| formula | symmetry | system | theory | remark | result | lab value |
|---|---|---|---|---|---|---|
| a-Si$_{0.708}$N$_{0.292}$:H (35 at.% H, 1.956 g/cc) | - | - | r²SCAN+rVV10 | a learned potential made the glass | phonon entropy S$_{ph}$ (T = 300 K) 1.49 k_B per atom; zero-point energy 133 meV per atom | - |
| GaSb4Te7 | P-3m1 | - | r²SCAN+rVV10 | - | energy above hull (E$_{hull}$) 40 meV per atom; cohesive energy per atom 2.78 eV per atom; DOS at the Fermi level 0.27 per eV per atom; unrenormalized Sommerfeld coefficient γ$_{0}$ 7.8 mJ/(mol K²); calculated density 6.40 g/cm^3; formation energy with SOC -0.131 eV per atom | - |
| K$_{2}$Cu$_{4}$Am$_{4}$S$_{9}$ | C2/m, monoclinic | - | r²SCAN | - | energy above hull (E$_{hull}$) 8 meV per atom; cohesive energy per atom 4.22 eV per atom; DOS at the Fermi level 0.46 per eV per atom; unrenormalized Sommerfeld coefficient γ$_{0}$ 20.3 mJ/(mol K²); calculated density 6.29 g/cm^3; formation energy with SOC -1.457 eV per atom | - |
| amorphous germanium-antimony-tellurium-sulfur (5 at.% Ge, 13 at.% Sb, 76 at.% Te and 6 at.% S) | - | - | r²SCAN+rVV10 | a learned potential made the glass | phonon entropy S$_{ph}$ (T = 300 K) 5.98 k_B per atom; zero-point energy 18.4 meV per atom | - |
| LaY$_{2}$Cu$_{2}$Al$_{7}$ | R$\bar{3}$m, rhombohedral | - | r²SCAN | - | energy above hull (E$_{hull}$) 0.0 meV per atom; cohesive energy per atom 4.31 eV per atom; DOS at the Fermi level 0.43 per eV per atom; unrenormalized Sommerfeld coefficient γ$_{0}$ 12.2 mJ/(mol K²); calculated density 4.64 g/cm^3 | - |
| ZrTe | P4/nmm, tetragonal | - | PET-OMAD-S (machine-learned potential) | doubtful: it relaxed to a cell whose proportions differ from the given one's by over 8% | entropy at 298.15 K 75.66 J/(mol K) | - |
| Ra2YReO6 | Fm-3m | - | r²SCAN | - | energy above hull (E$_{hull}$) 0.0 meV per atom; cohesive energy per atom 6.02 eV per atom; DOS at the Fermi level 0.43 per eV per atom; unrenormalized Sommerfeld coefficient γ$_{0}$ 10.2 mJ/(mol K²); calculated density 9.00 g/cm^3; formation energy with SOC -2.849 eV per atom | - |
| Te | P3$_{1}$21, trigonal | - | PET-OMAD-S (machine-learned potential) | - | entropy at 298.15 K 48.03 J/(mol K) | standard entropy = 49.7 J/(mol K) (298.15 K, evaluated compilation) |
| Sr$_{6}$Ag$_{2}$In | Immm, orthorhombic | - | r²SCAN | - | energy above hull (E$_{hull}$) 27 meV per atom; cohesive energy per atom 2.36 eV per atom; DOS at the Fermi level 0.69 per eV per atom; unrenormalized Sommerfeld coefficient γ$_{0}$ 14.58 mJ/(mol K²); calculated density 4.11 g/cm^3 | - |
| MoReSe$_{4}$ | Pmmn, orthorhombic | 2D slab, 1-layer-thick film | PBEsol+DMFT | - | electronic specific-heat coefficient γ 7.422 mJ/(mol K²) | - |
| La2CuZn3Al4 | P-4m2 | - | r²SCAN | - | energy above hull (E$_{hull}$) 30 meV per atom; cohesive energy per atom 3.52 eV per atom; DOS at the Fermi level 0.35 per eV per atom; unrenormalized Sommerfeld coefficient γ$_{0}$ 8.3 mJ/(mol K²); calculated density 5.46 g/cm^3 | - |
| Hf$_{2}$ZrRu | P4/mmm, tetragonal | - | r²SCAN | - | energy above hull (E$_{hull}$) 65 meV per atom; cohesive energy per atom 6.56 eV per atom; DOS at the Fermi level 0.83 per eV per atom; unrenormalized Sommerfeld coefficient γ$_{0}$ 7.88 mJ/(mol K²); calculated density 11.59 g/cm^3; formation energy with SOC -0.385 eV per atom | - |
| Y$_{2}$NiPdAs$_{2}$ | Pmc2$_{1}$, orthorhombic | - | PBEsol+DMFT | - | electronic specific-heat coefficient γ 4.056 mJ/(mol K²) | - |
| La$_{2}$Mn$_{2}$C$_{3}$ | C2/m, monoclinic | - | r²SCAN | - | energy above hull (E$_{hull}$) 84 meV per atom; cohesive energy per atom 5.52 eV per atom; DOS at the Fermi level 0.46 per eV per atom; unrenormalized Sommerfeld coefficient γ$_{0}$ 7.63 mJ/(mol K²); calculated density 6.65 g/cm^3 | - |
| Mo$_{6}$Ni$_{7}$ | R$\bar{3}$m, rhombohedral | +2% [1$\bar{1}$00] uniaxial strain | PBEsol+DMFT | - | electronic specific-heat coefficient γ 53.61 mJ/(mol K²) | - |
| Ga$_{3}$Sn$_{5}$ | Cmmm, orthorhombic | - | r²SCAN | - | energy above hull (E$_{hull}$) 227 meV per atom; cohesive energy per atom 2.88 eV per atom; DOS at the Fermi level 0.45 per eV per atom; unrenormalized Sommerfeld coefficient γ$_{0}$ 8.56 mJ/(mol K²); calculated density 6.90 g/cm^3; formation energy with SOC 0.231 eV per atom | - |
| Ti7AgAl24 | P4/mmm | - | r²SCAN, harmonic | - | r2SCAN ratio of the top to the bottom of the first phonon gap (1 if gapless) 1; r2SCAN ZPE 47.4 meV per atom; harmonic vibrational entropy at 298 K from r2SCAN 733 J/(mol K) | - |
| AuAsTe | Ima2, orthorhombic | - | r²SCAN+rVV10 | - | energy above hull (E$_{hull}$) 74 meV per atom; cohesive energy per atom 3.11 eV per atom; DOS at the Fermi level 0.31 per eV per atom; unrenormalized Sommerfeld coefficient γ$_{0}$ 2.19 mJ/(mol K²); calculated density 8.64 g/cm^3; formation energy with SOC 0.017 eV per atom | - |
| SrRuZn$_{2}$Ga | P4/mmm, tetragonal | - | r²SCAN | - | energy above hull (E$_{hull}$) 10 meV per atom; cohesive energy per atom 3.07 eV per atom; DOS at the Fermi level 0.32 per eV per atom; unrenormalized Sommerfeld coefficient γ$_{0}$ 3.75 mJ/(mol K²); calculated density 5.88 g/cm^3 | - |
| Sc6Ni2In | Immm | - | r²SCAN | - | energy above hull (E$_{hull}$) 3 meV per atom; cohesive energy per atom 4.38 eV per atom; DOS at the Fermi level 0.94 per eV per atom; unrenormalized Sommerfeld coefficient γ$_{0}$ 19.89 mJ/(mol K²); calculated density 4.52 g/cm^3 | - |
| EuOF | R-3m | - | r²SCAN | - | heat capacity at constant volume (50 K) 10.5 J/(mol K); heat capacity at constant volume (100 K) 30.3 J/(mol K); heat capacity at constant volume (200 K) 54.6 J/(mol K); heat capacity at constant volume (298 K) 64.2 J/(mol K); heat capacity at constant volume (600 K) 71.7 J/(mol K); heat capacity at constant volume (1000 K) 73.8 J/(mol K) | - |
| FePdS$_{2}$ | P$\bar{6}$m2, hexagonal | - | PBEsol+DMFT | - | electronic specific-heat coefficient γ 20.924 mJ/(mol K²) | - |
| ordered CoGa$_{0.75}$Al$_{0.25}$ | P4/mmm, tetragonal | - | PBEsol+DMFT | - | electronic specific-heat coefficient γ 3.348 mJ/(mol K²) | - |
| PdAgAuAl | P4mm, tetragonal | - | r²SCAN | - | energy above hull (E$_{hull}$) 60 meV per atom; cohesive energy per atom 3.94 eV per atom; DOS at the Fermi level 0.28 per eV per atom; unrenormalized Sommerfeld coefficient γ$_{0}$ 2.64 mJ/(mol K²); calculated density 11.46 g/cm^3; formation energy with SOC -0.447 eV per atom | - |